Calculated properties

C4H7N3O4S (P21/c) | r²SCAN+rVV10 | m*_DOS (electrons): 7.2 m_0 | effective conduction band density of states (300 K): 4.8e+20 cm^-3 | energy separation to the next conduction band: 0.00 eV | hole eff. mass: 4.8 m_0 | hole density-of-states effective mass: 8.7 m_0 | N_V (300 K): 6.4e+20 cm^-3
orthorhombic MgHf2O5 (Cmcm), chlorine replacing oxygen, Wyckoff 4c, x = 0, y = 0.77, z = 0.25 | HSE06 (remark: further charges may be stable) | ε(+1/0) − E_v: 5.40 eV | E_c − ε(+1/0): 1.05 eV | ε(0/−1) − E_v: 5.91 eV | E_c − ε(0/−1): 0.55 eV
InSb2Se, 2D sheet, two monolayers stacked with a 180° twist, antimony above selenium | LDA | DOS within ~0.2 eV of E_F: 0.417 states/eV per atom
Ti4TaV3Si8 (Pmm2), neutral Ti vacancy (site 3 of 4), 32-atom cell | OFR2 | DOS within ~0.4 eV of E_F: 0.635 states/eV per atom
orthorhombic Ag3BrI2 (Imm2) | r2SCAN | transverse acoustic velocity v_T in polycrystalline form: 0.878 km/s | Debye temperature from elastic constants: 92.00 K
monoclinic C7H14CuN4S2 (P2_1) | r²SCAN+rVV10 | band-gap shift per unit pressure: 12.7 meV/GPa | calculated band gap volume deformation potential: -0.17 eV | calculated volume deformation potential of the minimum direct band gap: -0.19 eV | incompressibility K: 13.7 GPa
epsilon-Cu3Sn (Pmmn) | PBEsol with spin–orbit coupling | unscreened plasma energy ħω_pl: 7.3 eV | root mean square electron velocity on the Fermi surface: 1.05 ×10⁶ m/s | spin-summed density of states at the Fermi energy: 0.26 per eV per atom | electron-phonon coupling strength: 0.27 | electron-phonon coupling parameter for transport: 0.28 | λ_tr-weighted median phonon energy: 13 meV
Eu3P2S8 (R-3c) | r²SCAN+rVV10 | energy above hull (E_hull): 13 meV atom⁻¹ | energy of cohesion: 4.39 eV/atom | ρ: 4.02 g/cm^3
Mg2ZnAs2 (P3m1), -1.5% biaxial strain in the (0001) plane | PBEsol | volume: 19.4 Å³/atom
orthorhombic SrSi2B2O8 (Pnma), electron carriers | HSE06 with spin–orbit coupling | maximum power factor divided by relaxation time at 300 K: 3.0 ×10¹⁰ W/(m K² s) | maximum power factor divided by relaxation time at 600 K: 8.2 ×10¹⁰ W/(m K² s) | maximum power factor divided by relaxation time at 900 K: 15 ×10¹⁰ W/(m K² s)
SrMg2N2(0001)/BeSe(111)A stack, fit 2 | r²SCAN+rVV10 | ideal work of separation (W_sep): 2.17 J/m² | minimum atom–atom distance between film and substrate: 1.65 angstrom | dipole potential step across the interface: -1.91 eV
CsTlSiCl5Br (Imm2), on the lattice of CsTlGeCl5Br | HSE06 | calculated min. direct gap: 4.251 eV
rhombohedral Y3Pd4 (R-3) | r2SCAN | distance between the nearest yttrium and palladium atoms: 2.85 angstrom | minimum Pd–Pd interatomic distance: 2.86 angstrom
orthorhombic NbVN2 (Fdd2) | MS2 | calculated energy band gap: 0.00 eV
rhombohedral Hf2NiGa3 (R-3m) | PET-OMat-S (machine-learned potential) | single-crystal elastic constant C44: 79.81 GPa | Poisson's ratio ν_H in the Hill approximation: 0.251 | longitudinal sound velocity v_l (polycrystalline): 4.664 km/s | transverse acoustic velocity v_T in polycrystalline form: 2.690 km/s | Debye temperature from elastic constants: 352.6 K
trigonal AgWSbO6 (P-31c) | r2SCAN | average on-site force constant of Ag: 40 N/m | average on-site force constant of W: 571 N/m | average on-site force constant of Sb: 554 N/m | average on-site force constant of O: 232 N/m
α-Fe2SiO4 | BEEF-vdW | spin moment of iron: 3.37 μB; vs observed: ordered moment = 4.4 μB (single crystal, for Fe, single-crystal neutron diffraction)
NbSe2(0001)/Ag(111) stack | r²SCAN+rVV10 | ideal work of separation (W_sep): 1.22 J/m² | minimum atom–atom distance between film and substrate: 2.64 angstrom | V_CPD: 1.30 eV
VRh2Ga (Fm-3m) | r²SCAN+SOC | magnetic moment per atom: 0.49 μ_B/atom
rhombohedral Mg2Co3P (R-3m) | r2SCAN | ε_2^inter(3 eV): 9.7 | ε_2^inter(5 eV): 7.5
cubic Rb2SBr6 (Fm-3m) | HSE06 | calculated energy band gap: 2.00 eV
johachidolite CaAlB3O7, electron carriers | HSE06 with spin–orbit coupling | thermopower S with 1e+18 carriers/cm³ at 900 K: -623 μV/K | thermopower S with 1e+19 carriers/cm³ at 900 K: -426 μV/K | thermopower S with 1e+20 carriers/cm³ at 900 K: -236 μV/K | thermopower S with 1e+21 carriers/cm³ at 900 K: -94 μV/K
tetragonal Nb4VGe3 (I4/mcm) | r2SCAN | average volume of niobium atoms by Bader partitioning: 15.4 Å^3 | average volume of vanadium atoms by Bader partitioning: 11.7 Å^3 | average volume of germanium atoms by Bader partitioning: 18.3 Å^3
orthorhombic SrY2GeN4 (Cmcm), electron carriers | HSE06 with spin–orbit coupling | thermopower S with 1e+18 carriers/cm³ at 600 K: -496 μV/K | thermopower S with 1e+19 carriers/cm³ at 600 K: -301 μV/K | thermopower S with 1e+20 carriers/cm³ at 600 K: -130 μV/K
hexagonal SrHf3As4 (P6_3/mmc) | r2SCAN | intensity reflection coefficient at 450 nm: 38 % | intensity reflection coefficient at 550 nm: 39 % | intensity reflection coefficient at 633 nm: 35 % | intensity reflection coefficient at 650 nm: 34 %
tetragonal MgIr4B4 (P4_2/n) | r2SCAN | elastic stiffness constant C11: 255 GPa | elastic stiffness constant C12: 187 GPa | elastic stiffness constant C13: 213 GPa | elastic stiffness constant C33: 409 GPa | elastic stiffness constant C44: 69.3 GPa | elastic stiffness constant C66: 109 GPa
tetragonal VGeAs (P4/nmm) | r2SCAN | intensity reflection coefficient at 450 nm: 52 % | intensity reflection coefficient at 550 nm: 53 % | intensity reflection coefficient at 633 nm: 52 % | intensity reflection coefficient at 650 nm: 53 %
monoclinic Mn5SnO12 (C2/m) | r²SCAN+U+rVV10 | volume: 10.8 Å³/atom
orthorhombic InSe (Pnnm) | r²SCAN+rVV10 | B/G ratio: 1.59 | longitudinal speed of sound: 3.10 km/s | shear sound velocity: 1.82 km/s | mean acoustic wave velocity: 2.01 km/s | Debye temperature θ_D: 202 K | minimal lattice thermal conductivity (k_min): 0.42 W/mK; vs observed: InSe (hexagonal): Debye temperature = 190 K
PrTbH2I4 (P-6m2) | r²SCAN+rVV10 | electron effective mass m*: 1.10 m_0
cubic ZrCoNiGa (F-43m) | r2SCAN | unscreened Drude plasma energy: 3.31 eV | lowest plasmon excitation energy: 15.68 eV | α_s (opaque sample): 51 % | VLT (10 nm film): 23 % | average interband ε₂ between 800 and 2500 nm: 13
rhombohedral CuGePS (R3m), missing sulfur atom, at the allowed chemical potentials that minimize its formation energy | r²SCAN with HSE06 band edges (remark: further charges may be stable) | charge-state 0 formation energy (E_F at the VB maximum): 0.76 eV